As measured, Co2LaB2 (I4/mmm) has a band gap of 0 eV (metallic, no gap). PBEsol predicts that Co₂LaB₂ [No. 139] has a calculated band gap Eg of 0.0 eV.
PBEsol gives V₃Ta₃N₄ [No. 99] a single-crystal elastic constant C33 of 529.2 GPa, a single-crystal elastic constant C44 of 79.31 GPa, a Poisson's ratio (Voigt–Reuss–Hill average) of 0.303, a longitudinal sound velocity vl (polycrystalline) of 6.548 km s⁻¹, a polycrystalline transverse sound velocity of 3.481 km s⁻¹ and a θD^el of 525.0 K.
r2SCAN+rVV10 gives Bi₂InCs₂ [No. 12] a (ρλ)_max (worst transport axis) of 279 ×10⁻¹⁶ Ω m².
r2SCAN+rVV10 with HSE06 band edges gives the WO₃(1̄01) (monoclinic tungsten trioxide structure)–Au(111) interface an n-type barrier height of 0.12 eV.
r²SCAN gives Y4Pd3Au [Pmm2] a B0 of 89 GPa.
r2SCAN+U predicts that Mn₃VP₄O₁₆ [No. 6] has a mh* along b of 6.4 mₑ, a hole eff. mass (8° from a) of 14 mₑ and a hole effective mass at 8° from the normal to the ab plane of 30 mₑ.
PBEsol gives the (10-11) surface of PdCu2Sn4 [R-3m] (11.0 Å film) a calculated band gap Eg of 0.0 eV.
PBEsol predicts that Ag2BiGaO4 [P-3m1] (remark: without LO-TO splitting) has a highest phonon wavenumber at q = 0 (without LO–TO splitting) of 625 1/cm.
r2SCAN + spin-orbit coupling predicts that HfCoP [Pnma] (remark: The undoped crystal's own electrons and holes change the coefficient by 10 μV/K or more up to 10²¹ per cm³ at 300 K, up to 10²¹ at 600 K and up to 10²¹ at 900 K, and the second set's often at heavier doping and lower temperature too. Those values, of which some even have their sign reversed, hang on the overlap, and on giving electrons and holes the same relaxation time. r2SCAN can close a real gap. HSE06 gives these bands no gap) has a S (undoped, τ ∝ 1/DOS, 300 K) of -36 μV/K, a S (undoped, τ ∝ 1/DOS, 600 K) of -50 μV/K and a S (undoped, τ ∝ 1/DOS, 900 K) of -44 μV/K.
r2SCANh predicts that L12 Rh₃Zr [No. 221] has a single-crystal elastic constant C33 of 370 GPa, a single-crystal elastic constant C44 of 161 GPa and a single-crystal elastic constant C66 of 161 GPa.
r2SCAN+U+rVV10 gives Mn₅CoO₁₂ [No. 12] an E_VBM − E_VBM(opposite spin) of 0.14 eV and a conduction band edge splitting ΔEc between spin channels of 0.08 eV.
r2SCAN+U+rVV10 gives MnSr₂BaCl₈ [No. 10] a NV (300 K) of 1.7e+20 per cm³, a VB1–VB2 splitting in the spin channel of the VBM of 0.02 eV and an energy offset to the valence-band maximum of the other spin channel of 0.59 eV.